When FeOCl-type zirconium nitride bromide is calculated with HSE06+D3, the calculated E_g (direct) is 2.91 eV, the density is 4.96 g cm⁻³ and the decomposition energy (negative if stable) is 64 meV atom⁻¹.
In experiments on unstrained BaO2 (C11, I4/mmm), the static permittivity is 10.7 (at 2 MHz). When tetragonal barium peroxide in I4/mmm (+2% [100] uniaxial strain, lateral dimensions fixed) is calculated with DFT (PBEsol), the static k value is 17.9.
We ran DFT (PBEsol) on W2MoSi6 in C222 (remark: doubtful) and found that its Hill shear modulus is 158.5 GPa, its aggregate Young's modulus Y (VRH) is 386.8 GPa, its Poisson's ratio ν_H in the Hill approximation is 0.220, its polycrystalline longitudinal elastic wave velocity v_l is 7.104 km/s, its polycrystalline transverse sound velocity is 4.256 km/s and its Θ_D (elastic) is 591.3 K.
We ran r2SCAN+U on Bi2CoMnO6 (bismuth cobalt manganese oxide) in R3 and found that its density is 8.66 g cm⁻³ and its decomposition energy (negative if stable) is 28 meV atom⁻¹.
We ran isotropic Eliashberg theory in PBEsol on intermetallic Pt2HfAl in P63/mmc and found that its superconducting critical temperature T_c from the isotropic Eliashberg equations is 0.0 K.
Experiment gives SiC (3C (zinc blende), F-43m) at ambient pressure a highest zone-centre phonon of 797.5 cm⁻¹ (292 K, FTIR reflectance). We ran DFT (PBEsol) on 3C-silicon carbide in F-43m (at 8 GPa) (remark: without LO-TO splitting) and found that its highest Γ-point phonon frequency is 820 cm-1.
We ran r2SCAN+U on MnFeF6 in C2/c and found that its density is 3.71 g cm⁻³ and its decomposition energy (negative if stable) is 15 meV atom⁻¹.
Experimentally, Cs3Fe2Cl9 (P63/mmc) has a volume of 28.79 Å³/atom (diffraction). When Cs3Fe2Cl9 (cesium iron chloride) in R3m is calculated with r2SCAN+rVV10, the average volume per atom is 28.0 Å³/atom.
We ran r2SCAN, of the electrons alone, at long wavelengths on RbGe3As3 in Pnma and found that its Δn is 0.899 and its refr. index is 3.181.
We ran r2SCAN+rVV10 on Hg2(CN)Cl in P4/nmm and found that its average volume per atom is 27.3 Å³/atom.
We ran DFT (PBEsol) on rock-salt LaAs in Fm-3m and found that its average linear CTE at room temperature from full quasi-harmonic PBEsol calculations is 10.0 ×10⁻⁶ K⁻¹ and its degree of compensation of positive thermal expansion by NTE modes at room temperature, calculated with PBEsol is 1 %.
When CuMgGaO4 (copper magnesium gallium oxide) in Imma is calculated with r2SCAN meta-GGA, the density is 5.24 g cm⁻³, the decomposition energy (negative if stable) is 12 meV atom⁻¹ and the E_coh is 4.66 eV per atom.
We ran SCAN on rock-salt barium telluride in Fm-3m (at 3 GPa) and found that its calculated E_g (direct) is 2.164 eV.
When zinc-doped GaP with a dopant concentration of 10^17.6 cm⁻³, annealed at 500 °C after growth at 1000 °C, an anion share of 0.3 and a hydrogen partial pressure of 10^−2 bar is calculated with r2SCAN (remark: an upper limit), the compensating charge density (log10 of the value in cm⁻³) is 12.
When intermetallic BaUIr2 in R-3m is calculated with HSE06 hybrid DFT, the highest magnetic moment on any atom is 1.50 μB, the net magnetization is 0.20 T and the energy by which FM order is favored over the best competing order is 37 meV per magnetic atom.
We ran r2SCAN meta-GGA on CoCl2·2H2O in C2/m and found that its highest magnetic moment on any atom is 2.49 μB, its net magnetization is 0.00 T and its energy by which FM order is favored over the best competing order is -95 meV per magnetic atom.
We ran r2SCAN meta-GGA on intermetallic Li2HgAl in P4/mmm and found that its net magnetization is 0.00 μB per atom.
We ran SevenNet-0 (machine-learned potential) on intermetallic TiNi2Pt in Fm-3m (remark: without LO-TO splitting) and found that its highest Γ-point phonon frequency is 178 cm-1.
We ran r2SCAN+U on Dy2VO5 (dysprosium vanadium oxide) in P21/c and found that its density is 7.05 g cm⁻³ and its decomposition energy (negative if stable) is 40 meV atom⁻¹.
We ran DFT (PBEsol) on ordered Mo0.5W0.5C in R-3m and found that its DOS near E_F (about ±0.2 eV) is 0.557 states/eV per atom and its average v_F is 6.387 10⁵ m/s.
We ran r2SCAN meta-GGA on BeP2O4F4 in C2 and found that its calculated electronic band gap is 7.14 eV.
When In2AlP2As in I-4m2 is calculated with DFT (PBEsol), the B_0 is 69 GPa.
We ran optB86b-vdW on intermetallic LiAg2 in P-3m1 and found that its density is 7.53 g cm⁻³, its decomposition energy (negative if stable) is 50 meV atom⁻¹ and its density of states at the Fermi level is 0.29 per eV per atom.
When Rb4NiO3 (rubidium nickel oxide) in R3 is calculated with r2SCAN meta-GGA, the average volume per atom is 22.6 Å³/atom.